crystal & symmetry & case & method & remark & calculated band gap [eV] & experiment \\
\hline
AuVCl6 (gold vanadium chloride) & P-1, no. 2 & - & r2SCAN+U+rVV10 & - & 1.5 & - \\
PrSmCl3 (praseodymium samarium chloride) & C2/m, no. 12 & - & HSE06 & 4f levels left out & 1.1 & - \\
V-Rh-Bi compound V6Rh7Bi7 & R3, no. 146 & - & LDA & - & 0.0 & - \\
CsGaVF6 (cesium gallium vanadium fluoride) & P312, no. 149 & - & HSE06 & - & 3.1 & - \\
montroydite (HgO) & - & - & HSE06 & - & 2.4 & band gap = 2.2 eV \\
Cs2K3TlCl6 (cesium potassium thallium chloride) & C2/m, no. 12 & - & HSE06 & - & 5.2 & - \\
Al2In3P2As3 & R3m, no. 160 & - & HISS & - & 1.9 & - \\
CuAu-ordered CuInS2 & P-4m2 & - & HSEsol & - & 1.2 & CuInS2 (tetragonal, I-42d): band gap = 1.5 eV (direct) \\
FeRbAs2O7 & P-1, no. 2 & - & HSE06 & - & 4.2 & - \\
HfMoO4 (hafnium molybdenum oxide) & C2/m, no. 12 & - & GW (G₀W₀@r2SCAN) & - & 1.1 & - \\
Zr-Au-Ga compound ZrAuGa & F-43m, no. 216 & - & HSE06 & - & 0.9 & - \\
ZnO (zinc oxide) & - & - & B3LYP & - & 2.8 & band gap = 3.2 eV (300 K) \\
HgCd2Te3 (mercury cadmium telluride) & Cc, no. 9 & start: r²SCAN & GW (G₀W₀@r2SCAN) & - & 1.1 & - \\
Ga2IClBr4 & P1 & - & HSE06+D3(BJ) & - & 2.9 & - \\
rock-salt SnTe & Fm-3m & -2.25% uniaxial strain along [001], other dimensions held & HISS & - & 0.2 & unstrained SnTe (Fm-3m): band gap = 0.2 eV \\
NiCa2O3F & P4/nmm, no. 129 & - & HSE06 & doubtful & 0.5 & - \\
V-Mo compound VMo2 & I4/mmm, no. 139 & - & HISS & - & 0.0 & - \\
AgBi4F13 (silver bismuth fluoride) & I-4, no. 82 & - & HSE06 & - & 5.7 & - \\
CuMnBr5 (copper manganese bromide) & C2/c, no. 15 & - & HSE06 & - & 0.3 & - \\
Nb4Ni4SiGe3 & I4mm & +1.5% uniaxial strain along [110], other dimensions held & HSE06 & - & 0.0 & - \\
V2O3F3 & Cm, no. 8 & - & HSE06 & - & 2.6 & - \\
Ti3Co2Pd2As4 (titanium cobalt palladium arsenide) & Pm, no. 6 & - & HSE06 & - & 0.0 & - \\
Sc-Hf-Ir compound ScHf3Ir2 & Pmc21, no. 26 & - & r2SCAN & - & 0.0 & - \\
CsHgAlCl6 (cesium mercury aluminum chloride) & P312, no. 149 & - & evGW@r2SCAN & - & 6.2 & - \\
fluorite-type SrCl2 & - & - & r2SCAN & - & 6.0 & band gap = 7.5 eV \\
GdY3Cu2O8 (gadolinium yttrium copper oxide) & Amm2, no. 38 & uniaxial strain ε = +1% along [010] & r2SCAN & - & 0.3 & - \\
ZnAg2SiO4 & I-4, no. 82 & - & r2SCAN & - & 0.9 & - \\
Ca-Pt-Zn-Ga compound Ca2Pt4ZnGa3 & P-4m2, no. 115 & - & r2SCAN & - & 0.0 & - \\
tetragonal RhTi & - & - & HSE12s & - & 0.0 & RhTi (phase not stated): band gap = 0 eV (a metal, no gap) \\
DySbO3 & Pnma & - & HSE06 & 4f levels left out & 3.4 & - \\
Zr3Pd4As4 (zirconium palladium arsenide) & I-42m, no. 121 & - & HSE06 & - & 0.8 & - \\
BiAu4Na2Rb6Sb3 & Cm, no. 8 & - & HSE06 & - & 1.2 & - \\